Simulation summary

Compound & Space group & Case & Method & Remark & Result & measured \\
\hline
Ca4ZnO5 & C2/m & - & HSE & - & computed least direct gap 5.03 eV; density 3.92 g/cm³; energy above competing phases 68 meV/atom & - \\
PrSc3(BO3)4 & C2/c & - & HSE & 4f levels left out & computed least direct gap 6.55 eV & - \\
MgCO₃ & P321, No. 150 & - & HSE & - & computed least direct gap 7.25 eV; computed band gap with spin-orbit coupling 6.98 eV & - \\
LiBH₃ & C2/m, No. 12 & - & HSE & - & computed least direct gap 6.54 eV; computed band gap with spin-orbit coupling 6.23 eV & - \\
Li₈AgBi₃ & P6₃/mcm, No. 193 & - & HSE & - & computed least direct gap 0.39 eV & - \\
Au₄SnO₄ & P4₂/n, No. 86 & - & HSE & - & computed least direct gap 1.13 eV & - \\
rosiaite-type SrSb₂O₆ & - & - & HSE & - & computed least direct gap 5.06 eV; computed band gap with spin-orbit coupling 4.83 eV; computed least direct gap with spin-orbit coupling 5.06 eV & band gap = 5.0 eV (powder, optical) \\
SrLa₂O₄ & Fd3̄m, No. 227 & - & GW (G0W0@r²SCAN) & - & computed least direct gap 5.54 eV; quasiparticle weight at valence top 0.76; quasiparticle weight at conduction bottom 0.84; computed band gap with spin-orbit coupling 5.51 eV; computed least direct gap with spin-orbit coupling 5.51 eV & - \\
Ag₂VI₃O₁₁ & Pbca, No. 61 & on the r2SCAN+rVV10 structure & PBE0 & - & computed least direct gap 2.86 eV & - \\
LiGeAsTe & Pca2₁, No. 29 & - & HSE & - & computed least direct gap 1.93 eV & - \\
Na₂MnPuS₄ & P2/m, No. 10 & - & HSE & - & computed least direct gap 1.33 eV & - \\
Cu(IO₃)₂·2H₂O & P2₁/c, No. 14 & - & HSE & - & computed least direct gap 4.08 eV; computed band gap with spin-orbit coupling 4.01 eV & - \\
Na2TiSi4O11·2H2O & P21/c & - & r²SCAN & - & computed least direct gap 3.88 eV & - \\
YTaNb₂O₆ & Amm2, No. 38 & - & HSE & - & computed least direct gap 2.27 eV; computed band gap with spin-orbit coupling 1.87 eV & - \\
TlNpO3 & P4/mbm & - & HSE & - & computed least direct gap 2.70 eV & - \\
Gd₄Ga₂O₉ & P2₁/c, No. 14 & - & HSE & - & computed least direct gap 5.22 eV; density 6.95 g/cm³; energy above competing phases 15 meV/atom & - \\
LiVP₂O₇ & P2₁, No. 4 & - & HSE & - & computed least direct gap 3.37 eV & - \\
NH₄FeBP₂O₈(OH) & P2₁/c, No. 14 & - & r²SCAN+U & - & computed least direct gap 3.04 eV & - \\
C₉H₁₃N₅O₆ & P1̄, No. 2 & - & HSE & - & computed least direct gap 3.20 eV; computed band gap with spin-orbit coupling 3.04 eV & - \\
AlTaSiO₆ & I4₁md, No. 109 & - & HSE & - & computed least direct gap 3.90 eV; density 6.52 g/cm³; energy above competing phases 141 meV/atom & - \\
CdInPSe & R3m & - & r²SCAN+rVV10 & - & computed least direct gap 0.96 eV & - \\
MnGe₃I₈ & R3̄m, No. 166 & - & r²SCAN+U+rVV10 & - & computed least direct gap 2.57 eV; computed band gap with spin-orbit coupling 2.35 eV & - \\
NaGdSiS₄ & P2₁, No. 4 & - & HSE & - & computed least direct gap 3.82 eV & - \\
KSnBr₃ & Cmcm, No. 63 & - & HSE & - & computed least direct gap 2.89 eV; computed band gap with spin-orbit coupling 2.58 eV; computed least direct gap with spin-orbit coupling 2.73 eV & - \\
ordered CuGaTe₀.₅Se₁.₅ & C2, No. 5 & - & HSE & - & computed least direct gap 1.29 eV; computed band gap with spin-orbit coupling 1.19 eV; computed least direct gap with spin-orbit coupling 1.19 eV & - \\
Mn5Ti3O16 & Cm & - & r²SCAN+U & - & computed least direct gap 2.20 eV & - \\
LuFeH₅ & Cmcm, No. 63 & - & HSE & - & computed least direct gap 3.23 eV; computed band gap with spin-orbit coupling 3.23 eV & - \\
ScAlF₆ & R3̄, No. 148 & - & r²SCAN & - & computed least direct gap 7.52 eV & - \\
Ba₂Ho(BO₃)₂Cl & P2₁/m, No. 11 & - & r²SCAN & 4f levels left out & computed least direct gap 4.88 eV & - \\
Nd₂Ti₃O₈Cl₂ & Pbcn, No. 60 & - & HSE & 4f levels left out & computed least direct gap 4.66 eV & - \\
CdInSbTe & Pmn2₁, No. 31 & - & HSE & - & computed least direct gap 0.86 eV & - \\
C₁₅H₁₇CuN₅O & P2₁, No. 4 & - & HSE & - & computed least direct gap 2.87 eV & - \\